Simulation summary

Ba2InSbO6 (Fm-3m) | r2SCAN | formation energy: -2.4 eV per atom
Sr2CdSb2 (Cmc2_1) | LAK (remark: doubtful: it includes the strain energy of another functional's geometry) | formation energy: -0.9 eV per atom
KTaO3 (Pm-3m) | r2SCANh | formation energy: -2.9 eV per atom; vs observed: formation enthalpy -1408 kJ/mol (perovskite, powder, calorimetry)
VWN3 (P6_3mc) | r2SCAN | formation energy: -0.4 eV per atom
MnNiSn (Cmcm) | PBEsol | formation energy: -0.1 eV per atom
Ba3Au2 (P-3m1) | r2SCAN | formation energy: -0.6 eV per atom
LaCu2Au4 (I4/mmm) | r2SCAN | formation energy: -0.4 eV per atom
SnP (I4/mmm) | r2SCAN | formation energy: 0.2 eV per atom
Nb4CuGa (I422) | SCAN+rVV10 | formation energy: -0.2 eV per atom
CaHgTi2O6 (P4_22_12) | r2SCAN | formation energy: -2.8 eV per atom
La2B2O4SeS (Cm) | r2SCAN | formation energy: -2.8 eV per atom
Nb3N5 (Cmcm) | PBEsol | formation energy: -1.0 eV per atom